Calculated properties

- YTaO₄ (I4₁md): r²SCAN volume 13.2 Å³/atom; vs experiment: YTaO4 (P2/c): volume = 12.21 Å³/atom (diffraction)
- Na₂AgSrBr₅ (Cmc2₁): r2SCAN+rVV10 electrons per atom (filled shells, Ag 4d) 9.9, band centre from the valence band top (filled shells, Ag 4d) -1.78 eV, electrons per atom (filled shells, Br 4p) 5.7, band centre from the valence band top (filled shells, Br 4p) -1.66 eV